Computed values

Calculations on BiPS4 (bismuth tetrathiophosphate) (Ibca, #73) with vdW-DF2 yield a lattice constant a of 11.568 Å, a lattice constant b of 10.915 Å and a lattice constant c of 20.487 Å. When it is measured, a = 10.601, b = 11.112, c = 19.661 Å (diffraction, on the paper's own axes).

Calculations on ottemannite ditin trisulfide with HSE06 yield a lattice constant a of 9.253 Å, a lattice constant b of 3.748 Å and a lattice constant c of 14.579 Å. In the lab, it shows a = 8.878, b = 3.751, c = 14.02 Å (diffraction, on the paper's own axes).

With r2SCAN, we obtain for Ni2AgAl3 (P2/m, #10) a lattice constant a of 4.254 Å, a lattice constant b of 2.924 Å, a lattice constant c of 6.674 Å, a density of 6.451 g/cm³, a mean distance to the nearest neighbour of 2.497 Å and a mean distance from Ag to its 14 nearest neighbours of 2.777 Å.

With r2SCAN+rVV10, we obtain for In substituting for Mo (site 4 of 4) in Mo2S3Te (Pmm2) (1 in 8) a lattice constant a of 3.347 Å, a lattice constant b of 12.85 Å, a lattice constant c of 5.775 Å, a mean distance from the doped site to its 6 nearest neighbours of 2.571 Å and a change in volume per atom of 3.100 %.

Calculations on Mg replacing Ti (Mg(Ti)) (site 2 of 3) in Ti5Cu3 (P4/mmm, #123) (1 in every 20 substituted) with r2SCAN yield a lattice constant a of 2.899 Å, a lattice constant c of 14.29 Å, a mean distance from the doped site to its 12 nearest neighbours of 2.839 Å and a change in volume per atom of 0.425 %.

With PBEsol, we obtain for Fe5Sn (P-3m1) (-4.5% biaxial strain in the (0001) plane) a lattice constant a of 3.901 Å, a lattice constant c of 5.383 Å, a density of 9.313 g/cm³, a mean distance to the nearest neighbour of 2.392 Å, a shortest distance from Fe to its first shell of neighbours of 2.352 Å and a longest distance from Fe to its first shell of neighbours of 2.978 Å.

With r2SCAN, we obtain for GaAl3N2Sb2 (Cmm2) a lattice constant a of 6.246 Å, a lattice constant b of 8.304 Å and a lattice constant c of 5.825 Å.

Calculations on HfSnSe2Te2 (P3m1, #156) (at 1.5 GPa) with r2SCAN+D3(BJ) yield a lattice constant a of 3.873 Å, a lattice constant c of 25.28 Å, a density of 7.185 g/cm³, a mean distance to the nearest neighbour of 2.775 Å, a shortest distance from Hf to its first shell of neighbours of 2.683 Å and a longest distance from Hf to its first shell of neighbours of 2.855 Å.

Calculations on IrIn2 (I4/mcm, #140) with PBEsol yield a lattice constant a of 6.421 Å, a lattice constant c of 5.724 Å, a density of 11.87 g/cm³, a mean distance to the nearest neighbour of 2.774 Å and a mean distance from Ir to its 10 nearest neighbours of 2.792 Å.

Calculations on HfZrSe3Te (P3m1, #156) ((0001) plane strained biaxially by +1%) with r2SCAN+rVV10 yield a lattice constant a of 3.859 Å, a lattice constant c of 12.64 Å, a density of 6.461 g/cm³, a mean distance to the nearest neighbour of 2.723 Å, a shortest distance from Se to its first shell of neighbours of 2.666 Å and a longest distance from Se to its first shell of neighbours of 2.708 Å.

Calculations on Ta3WO6 (R3, #146) with r2SCAN yield a lattice constant a of 4.812 Å and a lattice constant c of 16.83 Å.

With HSE06, we obtain for Sc2GaF9 (P-3m1) (-3.6% uniaxial strain along [0001]) a lattice constant a of 5.670 Å, a lattice constant c of 6.611 Å, a density of 2.982 g/cm³, a mean distance to the nearest neighbour of 1.940 Å, a shortest distance from Sc to its first shell of neighbours of 2.006 Å and a longest distance from Sc to its first shell of neighbours of 2.022 Å.

Calculations on Mg6ZnAl (Cmmm, #65) (P4/mmm atomic arrangement) with r2SCAN yield a lattice constant a of 6.067 Å, a lattice constant b of 6.127 Å, a lattice constant c of 8.659 Å, a density of 2.458 g/cm³ and a mean distance to the nearest neighbour of 3.033 Å.

Calculations on NaIn(TeO3)2 (Pbca) with r2SCAN+D3 yield a lattice constant a of 8.225 Å, a lattice constant b of 13.559 Å and a lattice constant c of 10.639 Å. In experiments on it, a = 8.265, b = 13.568, c = 10.673 Å (298 K, diffraction, on the paper's own axes).

With r2SCAN, we obtain for La2CuN3 (Immm, #71) ((100) plane strained biaxially by +2.4%) a lattice constant a of 3.578 Å, a lattice constant b of 4.019 Å, a lattice constant c of 12.91 Å, a density of 6.859 g/cm³, a mean distance to the nearest neighbour of 2.193 Å and a shortest distance from Cu to its first shell of neighbours of 2.005 Å.

With PBEsol, we obtain for Cu replacing Ru (Cu(Ru)) (site 4 of 10) in MoRu5Co (P3m1, #156) (x_Cu = 3.33%) a lattice constant a of 2.683 Å, a lattice constant c of 29.60 Å, a mean distance from the doped site to its 12 nearest neighbours of 2.659 Å and a change in volume per atom of -0.295 %.

Calculations on SiGe (Cm) (at 3 GPa) with r2SCAN yield a lattice constant a of 12.87 Å, a lattice constant b of 3.881 Å, a lattice constant c of 5.489 Å, a density of 4.046 g/cm³ and a mean distance to the nearest neighbour of 2.355 Å.

With r2SCAN, we obtain for Ti8Mn3Ag (P4/mmm, #123) a lattice constant a of 3.002 Å, a lattice constant c of 20.16 Å, a density of 5.990 g/cm³ and a mean distance to the nearest neighbour of 2.615 Å.

Calculations on CH6BF4N3 (R3m, #160) (at 3 GPa) with HSE06+D3 (remark: doubtful: the pseudopotential, basis or grid may have caused an error) yield a lattice constant a of 7.249 Å, a lattice constant c of 7.821 Å, a density of 2.056 g/cm³ and a change in volume of -11.66 %. In experiments on CH6BF4N3 (R3m) at ambient pressure, a = 7.452, c = 9.105 Å (diffraction).

Calculations on Cl replacing Te (Cl(Te)) (site 3 of 4) in Mo3VS4Te4 (Pm, #6) (1 in every 8 substituted) with r2SCAN+D3(BJ) yield a lattice constant a of 5.776 Å, a lattice constant b of 3.326 Å, a lattice constant c of 13.00 Å, a mean distance from the doped site to its 3 nearest neighbours of 2.471 Å and a change in volume per atom of -2.522 %.

Calculations on CeCo3B2 (P6/mmm, #191) with optB86b-vdW yield a lattice constant a of 5.013 Å and a lattice constant c of 3.007 Å. As measured, CeCo3B2 (P6/mmm) has a = 5.057 Å (298 K).

With r2SCAN, we obtain for Co4B6O13 (I-43m, #217) (remark: not the ground state) a lattice constant a of 7.466 Å. As measured, it has a = 7.482 Å (diffraction).

With HSE06, we obtain for Ba3SeTe2 (Immm) a lattice constant a of 4.870 Å, a lattice constant b of 6.930 Å, a lattice constant c of 14.67 Å, a density of 5.004 g/cm³ and a mean distance to the nearest neighbour of 3.410 Å.

Calculations on Rb2K2Cd2SnSi (Amm2, #38) with r2SCAN yield a lattice constant a of 6.530 Å, a lattice constant b of 10.97 Å, a lattice constant c of 8.385 Å, a density of 3.433 g/cm³ and a mean distance to the nearest neighbour of 3.151 Å.